DFT results

At the HSE06+D3 level, B3 MgTe shows a calculated band gap of 3.49 eV. Experimentally, MgTe (F-43m) has a band gap of 3.5 eV (quoted in the Experimental column of Table 1). At the r2SCAN+U level, ZnMnP$_2$O$_7$ (P2$_1$/c) shows a gap slope with pressure of -2.3 meV/GPa, a calculated gap slope with log volume of 0.28 eV, a calculated least direct gap slope with log volume of 0.19 eV, a log moment slope with log volume of 0.02 and a hydrostatic bulk modulus of 120 GPa. At the r2SCAN level, Cu$_2$SiS$_3$ (P3$_1$) shows a volume of 17.4 Å³ per atom. According to r2SCAN+U, FeVSbO$_6$ (P4$_2$nm) (T = 600 K) has a frequency below which heat is carried (50%) of 90 cm-1 and a frequency below which heat is carried (90%) of 268 cm-1.